CaRh2Zn2B in P4/mmm
functional: r2SCAN
remark: metallic, and in good metals electrons carry most of the heat
electronic thermal conductivity by Wiedemann Franz at 300 K: 32 W/(m K)
bulk over shear modulus: 1.80
longitudinal sound speed: 5.64 km/s
transverse sound speed: 3.18 km/s
mean sound speed: 3.54 km/s
Debye temperature: 421 K
minimum lattice thermal conductivity: 1.1 W/(m K)

MgNbPd₆ in No. 123
functional: r2SCAN
remark: metallic, and in good metals electrons carry most of the heat
electronic thermal conductivity by Wiedemann Franz at 300 K: 46 W/(m K)
bulk over shear modulus: 2.20
longitudinal sound speed: 5.23 km/s
transverse sound speed: 2.78 km/s
mean sound speed: 3.11 km/s
Debye temperature: 374 K
minimum lattice thermal conductivity: 0.98 W/(m K)

vanadium monoboride in No. 141
functional: r2SCAN
remark: metallic, and in good metals electrons carry most of the heat
electronic thermal conductivity by Wiedemann Franz at 300 K: 55 W/(m K)
bulk over shear modulus: 1.18
longitudinal sound speed: 10.4 km/s
transverse sound speed: 6.54 km/s
mean sound speed: 7.20 km/s
Debye temperature: 1032 K
minimum lattice thermal conductivity: 3.0 W/(m K)

LaRhIn5 in P4/mmm
functional: r2SCAN
remark: metallic, and in good metals electrons carry most of the heat
electronic thermal conductivity by Wiedemann Franz at 300 K: 52 W/(m K)
bulk over shear modulus: 1.76
longitudinal sound speed: 4.00 km/s
transverse sound speed: 2.27 km/s
mean sound speed: 2.53 km/s
Debye temperature: 260 K
minimum lattice thermal conductivity: 0.57 W/(m K)
expt.: Debye temperature 245 K (calorimetric, specific heat)

ZrRhGe in No. 62
functional: r2SCAN
remark: metallic, and in good metals electrons carry most of the heat
electronic thermal conductivity by Wiedemann Franz at 300 K: 9.1 W/(m K)
bulk over shear modulus: 2.06
longitudinal sound speed: 5.76 km/s
transverse sound speed: 3.13 km/s
mean sound speed: 3.49 km/s
Debye temperature: 407 K
minimum lattice thermal conductivity: 1.0 W/(m K)

SrNiRh in No. 74
functional: r2SCAN
remark: metallic, and in good metals electrons carry most of the heat
electronic thermal conductivity by Wiedemann Franz at 300 K: 32 W/(m K)
bulk over shear modulus: 2.34
longitudinal sound speed: 4.44 km/s
transverse sound speed: 2.32 km/s
mean sound speed: 2.59 km/s
Debye temperature: 296 K
minimum lattice thermal conductivity: 0.74 W/(m K)

Hf₂NbMo₃ in No. 166
functional: r2SCAN
remark: metallic, and in good metals electrons carry most of the heat
electronic thermal conductivity by Wiedemann Franz at 300 K: 49 W/(m K)
bulk over shear modulus: 2.78
longitudinal sound speed: 5.05 km/s
transverse sound speed: 2.49 km/s
mean sound speed: 2.79 km/s
Debye temperature: 315 K
minimum lattice thermal conductivity: 0.80 W/(m K)

ZrNb2C2 in Immm
functional: r2SCAN
remark: metallic, and in good metals electrons carry most of the heat
electronic thermal conductivity by Wiedemann Franz at 300 K: 42 W/(m K)
bulk over shear modulus: 1.51
longitudinal sound speed: 7.38 km/s
transverse sound speed: 4.37 km/s
mean sound speed: 4.84 km/s
Debye temperature: 596 K
minimum lattice thermal conductivity: 1.5 W/(m K)